{"compound": "cubic NbAg₃S₄", "space_group": "P-43m, No. 215", "system": "Nb self-interstitial (Nbᵢ)", "method": "r2SCAN+rVV10 with HSE06 band edges", "remark": "further charges may be stable", "transition level above valence band (+1/0) [eV]": 1.68, "transition level below conduction band (+1/0) [eV]": 0.88}
{"compound": "tetragonal FeK₂FCl₄", "space_group": "P4/mmm, No. 123", "method": "SevenNet-0 (machine-learned potential)", "remark": "not the ground state", "shear modulus (Hill average) [GPa]": 9.67, "Young's modulus (Hill average) [GPa]": 24.74, "elastic constant C11 [GPa]": 28.95, "elastic constant C12 [GPa]": 5.85, "elastic constant C13 [GPa]": 12.38, "elastic constant C33 [GPa]": 63.99}
{"compound": "rhombohedral Ga₂Pd₃", "space_group": "R-3m, No. 166", "method": "r²SCAN", "states at the Fermi level per eV per atom of its element (Pd 4d)": 0.13, "states at the Fermi level per eV per atom of its element (Ga 4s)": 0.030, "states at the Fermi level per eV per atom of its element (Ga 4p)": 0.19}
{"compound": "monoclinic ordered ZrSe₀.₅S₁.₅ (100) surface", "space_group": "C2/m, No. 12", "system": "top layer Se, then 3 S, from the bulk band edges", "method": "HSE06", "surface electron affinity [eV]": 5.29}
{"compound": "monoclinic ferrous pyrophosphate (010) surface", "space_group": "C2/m, No. 12", "system": "film 8.0 angstroms in thickness", "method": "r²SCAN", "remark": "doubtful: the cells may differ in a second way, such as a distortion that only some of them made, so their differences needn't come from the stated change", "surface energy [J/m²]": 0.38}
{"compound": "Na4Mn2O5", "space_group": "Fddd", "method": "r2SCAN+U", "elastic constant (C44) [GPa]": 54.7, "elastic constant (C55) [GPa]": 59.4, "elastic constant (C66) [GPa]": 36.1}
{"compound": "tetragonal ordered SrAu₂In₀.₅Ga₁.₅", "space_group": "P-4m2, No. 115", "method": "r²SCAN", "mean Bader basin volume (Sr) [Å³]": 19.2, "mean Bader basin volume (Au) [Å³]": 27.5, "mean Bader basin volume (In) [Å³]": 21.4, "mean Bader basin volume (Ga) [Å³]": 17.4}
{"compound": "NaCl-type cerium antimonide", "method": "r²SCAN", "bulk modulus [GPa]": 52, "experimental value": "bulk modulus = 71.5 GPa (powder, high-pressure X-ray diffraction)"}
{"compound": "orthorhombic ordered In₀.₅GaAl₀.₅O₃", "space_group": "Pna2₁, No. 33", "method": "r²SCAN", "shear modulus [GPa]": 73, "Young's modulus [GPa]": 194}
{"compound": "trigonal ordered Al₀.₅Ga₀.₅N", "space_group": "P3m1, No. 156", "system": "uniaxial [11-20] strain of +2.4%, laterally clamped", "method": "SCAN0", "calculated smallest direct gap [eV]": 4.542}
{"compound": "rhombohedral ordered InP₀.₇₅Sb₀.₂₅", "space_group": "R3m, No. 160", "method": "r²SCAN", "energy of formation [eV per atom]": -0.30}
{"compound": "HfNI on CdI2", "method": "r2SCAN+rVV10", "binding energy [meV/Å²]": 11.8, "spacing [Å]": 3.84, "interface dipole [eV]": -0.000593}
{"compound": "orthorhombic VPbO₃Cl (001) surface", "space_group": "Pnma, No. 62", "system": "top layer O, then PbO₂, from the bulk band edges", "method": "r2SCAN+rVV10", "surface ionization energy [eV]": 7.70}
{"compound": "cubic RuRbCs₂Cl₆", "space_group": "Fm-3m, No. 225", "method": "HSE06", "calculated band gap [eV]": 2.07}
{"compound": "orthorhombic Ba₂SiSe₄", "space_group": "Pnma, No. 62", "method": "HSE06", "calculated band gap [eV]": 3.09}
{"compound": "SbSeI", "space_group": "Pnma", "method": "r2SCAN+rVV10", "shear modulus [GPa]": 11, "Young's modulus [GPa]": 28}
{"compound": "orthorhombic CoFeY₂Si₄", "space_group": "Amm2, No. 38", "method": "r²SCAN", "mean Bader basin volume (Y) [Å³]": 14.8, "mean Bader basin volume (Fe) [Å³]": 14.7, "mean Bader basin volume (Co) [Å³]": 14.9, "mean Bader basin volume (Si) [Å³]": 18.0}
{"compound": "monoclinic GaHCl₂", "space_group": "C2/c, No. 15", "method": "r2SCAN+rVV10", "energy above hull [meV/atom]": 23, "cohesive energy [eV/atom]": 2.92, "density [g/cm³]": 2.71}
{"compound": "orthorhombic ordered In₀.₈Ga₀.₂As₀.₂Sb₀.₈", "space_group": "Imm2, No. 44", "system": "(001)-plane biaxial strain: +2.4%", "method": "r²SCAN", "lowest optical phonon at the zone centre (negative if imaginary) [cm⁻¹]": 37.51}
{"compound": "tetragonal aluminum antimonide", "space_group": "P4₂/mnm, No. 136", "system": "conduction electrons", "method": "HSE06+SOC", "highest power factor over relaxation time (300 K) [×10¹⁰ W/(m K² s)]": 12, "highest power factor over relaxation time (600 K) [×10¹⁰ W/(m K² s)]": 42, "highest power factor over relaxation time (900 K) [×10¹⁰ W/(m K² s)]": 81}
{"compound": "TlSrMnI5", "space_group": "C2/c", "method": "r2SCAN+U+rVV10", "calculated band gap [eV]": 3.70}
{"compound": "monoclinic PdGeS₃", "space_group": "C2/m, No. 12", "method": "HSE06", "calculated band gap [eV]": 2.22}
{"compound": "triclinic ordered Cs₀.₄Na₀.₂Li₀.₄Br", "space_group": "P1, No. 1", "system": "uniaxial strain ∥ [100]: +1.5%", "method": "PBEsol", "remark": "doubtful: the cell's symmetry or starting geometry may have kept it from a lower structure", "hole mass (harmonic mean over directions) [m_e]": 1.772, "energy relative to the unstrained cell [meV/atom]": 0.308, "uniaxial stress, positive in tension [GPa]": 0.208}
{"compound": "trigonal Ga₂Pt₂MnTi", "space_group": "P-3m1, No. 164", "method": "r²SCAN", "remark": "metallic, and in good metals electrons carry most of the heat", "bulk over shear modulus": 2.81, "longitudinal sound speed [km/s]": 4.47, "transverse sound speed [km/s]": 2.19, "mean sound speed [km/s]": 2.46, "Debye temperature [K]": 297, "minimum lattice thermal conductivity [W/(m K)]": 0.81}